Calculations on monoclinic BiCrF$_{8}$ [C2/c, #15] with r²SCAN+U yield a calculated smallest direct gap of 2.10 eV.

With GGA-PBEsol, we obtain for 4H-silver [P6$_{3}$/mmc, #194] (P63/mmc symmetry prior to optimization) a volume per atom of 16.7 Å3/atom. In experiments on it, the volume is 18.04 Å³/atom (diffraction).

With linear response in r²SCAN, we obtain for orthorhombic Li$_{2}$RhH$_{3}$ [Immm, #71] an electron-phonon mass enhancement parameter λ at the r2SCAN level of 0.39.

With r²SCAN+rVV10, we obtain for rhombohedral BaBi$_{3}$Po$_{6}$ [R$\bar{3}$m, #166] a D$_{calc}$ of 8.77 g/cm³, an energy above the lowest-energy combination of other phases of 111 meV per atom, an atomization energy per atom of 2.84 eV per atom and a Fermi-level density of states of 0.82 per eV per atom.

With r²SCAN, we obtain for monoclinic AlSnF$_{5}$ [C2/c, #15] a magnetic moment of 0.00 μB per atom.

With r²SCAN, we obtain for Cs2Ti2O5 [R32] a D$_{calc}$ of 3.44 g/cm³ and an atomization energy per atom of 5.64 eV per atom.

Calculations on tetragonal FeSb$_{2}$O$_{6}$ [P4$_{2}$/mnm, #136] with GGA-PBE yield a D$_{calc}$ of 6.08 g/cm³, an energy above the lowest-energy combination of other phases of 4 meV per atom, an atomization energy per atom of 4.51 eV per atom and a Fermi-level density of states of 0.21 per eV per atom.

With r²SCAN, we obtain for cubic WIr$_{3}$ [Pm$\bar{3}$m, #221] a D$_{calc}$ of 21.79 g/cm³, an energy above the lowest-energy combination of other phases of 77 meV per atom, an atomization energy per atom of 7.63 eV per atom and a Fermi-level density of states of 0.65 per eV per atom.

With PBEsol, fully quasi-harmonic, we obtain for trigonal LiCo(CO$_{3}$)$_{2}$ [P$\bar{3}$1c, #163] a full-QHA α$_{V}$/3 at 300 K (PBEsol) of 20.7 10⁻⁶/K.

Calculations on orthorhombic RuIr [Pmma, #51] with r²SCAN yield a D$_{calc}$ of 17.59 g/cm³, an energy above the lowest-energy combination of other phases of -4 meV per atom, an atomization energy per atom of 6.76 eV per atom and a Fermi-level density of states of 0.87 per eV per atom.

Calculations on chalcopyrite beryllium silicon nitride with r²SCAN yield a magnetic moment of 0.00 μB per atom.

With PBEsol on HSE06 bands + spin-orbit coupling, we obtain for zinc-blende ZnSe [F-43m] a one-third of the trace of the electron mobility tensor at 300 K of 791.3 cm²/(V s) and a one-third of the trace of the hole mobility tensor at 300 K of 76.71 cm²/(V s). In the lab, ZnSe (F-43m) shows an electron mobility of 530 cm²/(V s) (300 K, undoped) and a hole mobility of 28 cm²/(V s) (298 K).

Calculations on cubic LiBiS$_{2}$ [Fd$\bar{3}$m, #227] with r²SCAN+D4 yield a D$_{calc}$ of 5.46 g/cm³ and an energy above the lowest-energy combination of other phases of -5 meV per atom.

Calculations on TiMnFe [Cmcm] with r²SCAN yield a shear modulus G of 81 GPa and a Young's modulus E of 199 GPa.

Calculations on Ta2Si [I4/mcm] with GGA-PBEsol yield a formation enthalpy of -0.60 eV per atom. Experiment gives it a formation enthalpy of -125.6 kJ/mol (tetragonal).

With HSE, we obtain for monoclinic RbMoO$_{3}$F [Cm, #8] a calculated smallest direct gap of 4.57 eV.

Calculations on rhombohedral HgCdS$_{2}$ [R3m, #160] with GGA-PBEsol yield a compression modulus of 61 GPa.

With GGA-PBE, we obtain for rhombohedral Li$_{7}$NbO$_{6}$ [R3, #146] an orientationally averaged effective hole mass (harmonic average) of 1.196 m_0.

With HSE, we obtain for monoclinic HfTi$_{3}$O$_{8}$ [C2/m, #12] (+1.5% [001] uniaxial strain, lateral dimensions fixed) a calculated minimum vertical band gap of 3.438 eV.

Calculations on UV2O8 [Pban] with r²SCAN yield an optical permittivity ε$_{opt}$ of 6.46.

With PBE+D3(BJ), we obtain for a 2D slab of monoclinic WMoS$_{2}$Se$_{2}$ [Cm, #8] (2-layer stack) a cleavage energy of 0.58 J/m2.

With DFT-LDA, we obtain for LiCuNbO4 [C2/c] a magnetic moment of 0.00 μB per atom.

Calculations on rhombohedral cobalt(III) oxide (Co$_{2}$O$_{3}$) [R$\bar{3}$c, #167] with r²SCAN+U+rVV10 yield a D$_{calc}$ of 6.54 g/cm³ and an energy above the lowest-energy combination of other phases of 32 meV per atom. Experimentally, Co2O3 (phase not stated) has a density of 5.18 g/cm³ (given as specific gravity).

Calculations on the Mg impurity in Al$_{10}$Ga$_{26}$N$_{36}$ with VASP (PBE+U) yield a defect level above the VBM of 0.4290 eV, a hole capture barrier of 7.92e-05 eV, a log10 hole capture coefficient of -4.63 cm³/s and a DLTS peak temp. of 173 K.